First-principles data

At the r²SCAN level, Cu1 Ga1 Ti1 [No. 187] shows an average volume per atom of 14.4 Å³/atom.
According to GGA-PBEsol, As1 Hg1 Li1 [No. 216] has an average volume per atom of 20.7 Å³/atom.
According to r²SCAN, Be2 Pd1 S3 [No. 44] has an average volume per atom of 16.0 Å³/atom.
According to r²SCAN, ordered In0.5Al0.5P [No. 115] (uniaxial [100] strain of -1.2%) has an average volume per atom of 22.8 Å³/atom.
According to PET-MAD-S 1.6 (machine-learned potential), C2 Mo1 Ta1 [No. 160] has an average volume per atom of 13.4 Å³/atom.
According to r²SCAN, TiP2O7 [Pa-3] has an average volume per atom of 13.5 Å³/atom.
At the HSE level, Ba(N3)Cl [P21/m] shows an average volume per atom of 19.7 Å³/atom.
According to r²SCAN, Al1 Ti1 [No. 164] has an average volume per atom of 16.7 Å³/atom.
At the GGA-PBE level, ordered Ge0.5Si0.5C [No. 115] (-1% isotropic strain within the (100) plane) shows an average volume per atom of 11.2 Å³/atom.
According to PBE+D3, rock-salt CaO [Fm-3m] (at 5 GPa) has an average volume per atom of 13.3 Å³/atom. As measured, CaO (Fm-3m) at ambient pressure has a volume of 13.92 Å³/atom (300 K, diffraction).
At the GGA-PBEsol level, Ti2CS [P63/mmc] (at 2.5 GPa) shows an average volume per atom of 11.9 Å³/atom. As measured, Ti2CS (P63/mmc) at ambient pressure has a volume of 12.49 Å³/atom (diffraction).
According to r²SCAN, Al1 Ca1 N3 Sn1 [No. 160] has an average volume per atom of 12.3 Å³/atom.
At the r²SCAN level, Mg1 Si1 Y1 [No. 189] shows an average volume per atom of 21.6 Å³/atom.
At the r²SCAN level, Ba3 O2 Si1 [No. 6] shows an average volume per atom of 25.7 Å³/atom.
At the LDA level, Al1 B2 O6 Y1 [No. 148] shows an average volume per atom of 9.4 Å³/atom.
At the r²SCAN level, Cr3 Cs2 O12 Zr1 [No. 155] shows an average volume per atom of 17.6 Å³/atom.
At the r2SCAN+rVV10 level, LiH5TeO6 [P1] shows an average volume per atom of 9.0 Å³/atom.
According to r2SCAN+rVV10, K3LaSb2 [I-42d] has an average volume per atom of 42.4 Å³/atom.
According to r²SCAN, O8 P3 Rb1 [No. 5] has an average volume per atom of 18.8 Å³/atom.
At the GGA-PBE level, AlB2-type TaB2 [P6/mmm] shows an average volume per atom of 9.2 Å³/atom. When TaB2 (P6/mmm) is measured, the volume is 8.93 Å³/atom (diffraction).
According to GGA-PBE, Ga2 Pt2 Y1 [No. 139] has an average volume per atom of 18.4 Å³/atom.
According to PET-OMAD-S (machine-learned potential), alpha-CsHF2 [I4/mcm] has an average volume per atom of 17.9 Å³/atom.
At the r²SCAN level, C14 HfAl2 [P63/mmc] shows an average volume per atom of 17.1 Å³/atom.
At the r²SCAN level, Li3Ba4SiP2 [R3m] shows an average volume per atom of 32.1 Å³/atom.